Reported measurements

Na3Fe2S4 (Pnma, 36 atoms per cell, diffraction) by measurement -> volume of the conventional unit cell 756 Å³, or 21.00 Å³ per atom
YH3 (fcc, Fm-3m, Z = 4, high-pressure phase, extrapolated to ambient pressure, X-ray diffraction) by measurement -> volume of the conventional unit cell 147.2 Å³, or 9.20 Å³ per atom
Ge4S6I4 (trigonal, P-3, 28 atoms per cell, single crystal) by measurement -> volume of the conventional unit cell 927.6 Å³, or 33.13 Å³ per atom
EuGa2 (Imma, Z = 4, 293 K, diffraction) by measurement -> volume of the conventional unit cell 270.6 Å³, or 22.55 Å³ per atom
CsK2AuO2 (Pnma, Z = 4, diffraction) by measurement -> volume of the conventional unit cell 573.8 Å³, or 23.91 Å³ per atom
La2MoO6 (I-42m, Z = 2, diffraction) by measurement -> volume of the conventional unit cell 267.4 Å³, or 14.85 Å³ per atom
AlNd3N (cubic antiperovskite, Pm-3m, 5 atoms per cell) by measurement -> volume of the conventional unit cell 118.4 Å³, or 23.67 Å³ per atom
YbSe (Fm-3m, 8 atoms per cell) by measurement -> volume of the conventional unit cell 208.5 Å³, or 26.07 Å³ per atom
Li3Sb (β, BiF3 type, Fm-3m, 16 atoms per cell) by measurement -> volume of the conventional unit cell 283.9 Å³, or 17.74 Å³ per atom
LaErS3 (Pnma, 60 atoms per cell, single crystal, 193 K, single-crystal X-ray diffraction) by measurement -> volume of the conventional unit cell 1403 Å³, or 23.38 Å³ per atom
K5YbMo4O16 (C2/c, Z = 4, diffraction) by measurement -> volume of the conventional unit cell 1720 Å³, or 16.53 Å³ per atom
Li6NiCl8 (Fm-3m, 60 atoms per cell, powder, X-ray diffraction) by measurement -> volume of the conventional unit cell 1072 Å³, or 17.87 Å³ per atom
Ho2Ti2O7 (Fd-3m, 88 atoms per cell, X-ray diffraction) by measurement -> volume of the conventional unit cell 1030 Å³, or 11.70 Å³ per atom
In5Bi3 (I4/mcm, 32 atoms per cell, X-ray powder diffraction) by measurement -> volume of the conventional unit cell 925.6 Å³, or 28.93 Å³ per atom
CoSi (B20, P213, 8 atoms per cell) by measurement -> volume of the conventional unit cell 87.77 Å³, or 10.97 Å³ per atom
Tl2Ba2CuO6 (tetragonal, I4/mmm, 22 atoms per cell) by measurement -> volume of the conventional unit cell 348.1 Å³, or 15.82 Å³ per atom